DFT results

EuCoZn3 intermetallic [No. 221], at p = 15 GPa by mBEEF (remark: doubtful) => volume 16.7 Å³/atom
copper scandium selenide (CuScSe2) [No. 12] by r2SCAN => volume 20.8 Å³/atom
Y5Ge2O12 [C2/m] by BEEF-vdW => volume 13.1 Å³/atom
manganese gold gallium carbide (Mn4AuGaC2) [No. 187] by r2SCAN => volume 11.8 Å³/atom
Zn0.25Ni0.75Cr2O4 [No. 227], randomly mixed alloy by r2SCAN+U => volume 10.3 Å³/atom
Re2SbO6 [No. 15] by r2SCAN => volume 12.1 Å³/atom
calcium palladium silicide (CaPd2Si2) [No. 129] by r2SCAN => volume 17.4 Å³/atom
lanthanum platinum gallium arsenide (La2Pt4Ga3As) [No. 115] by r2SCAN => volume 19.6 Å³/atom
TaCo3Zn2 intermetallic [No. 65] by r2SCAN => volume 12.5 Å³/atom
MnCu4Hg5 intermetallic [No. 123], biaxially strained by +1.2% in the (001) plane by r2SCAN => volume 16.8 Å³/atom
Ba8RhIr2 intermetallic [No. 12] by r2SCAN+rVV10 => volume 45.2 Å³/atom
lutetium aluminum silicide (LuAl2Si2) [No. 164], biaxially strained by +0.8% in the (0001) plane by r2SCAN+SOC => volume 19.4 Å³/atom
Ca2IrZnC [P4/mmm] by vdW-DF-cx => volume 19.1 Å³/atom
barium titanium oxide (BaTiO) [No. 2] by r2SCAN => volume 26.3 Å³/atom
cubic Laves phase Co2Y, biaxially strained by -1.6% in the (111) plane by PBEsol => volume 14.3 Å³/atom [experiment: unstrained Co2Y (Fd-3m): volume 15.65 Å³/atom (diffraction)]
Ag7In [Fm-3m] by vdW-DF-C09 => volume 17.4 Å³/atom